* copper bismuthate (Bi₂CuO₄) (No. 130): HSE06 volume per atom 15.3 A^3/atom [observed: volume = 14.96 Å³/atom (30 K, diffraction)]
* CsRbCd₂OSe₂ (No. 2): r2SCAN volume per atom 28.7 A^3/atom
* barium oxide BaO₃ (No. 41): LDA volume per atom 15.8 A^3/atom
* potassium sodium thallium iodide KNaTl₂I₄ (No. 10): r2SCAN volume per atom 41.7 A^3/atom
* Mg-Sn-Al compound Mg₆SnAl (No. 123): HSEsol volume per atom 21.2 A^3/atom
* platinum sesquioxide (Pt₂O₃) (No. 8): r2SCAN volume per atom 11.3 A^3/atom
* Zr-Pd compound ZrPd₈ (No. 139): PET-MAD-S 1.6 (machine-learned potential) volume per atom 15.6 A^3/atom
* Li2BeF4 (Pnma): r2SCAN+rVV10 volume per atom 8.9 A^3/atom [observed: Li2BeF4 (R-3): volume = 10.82 Å³/atom (diffraction)]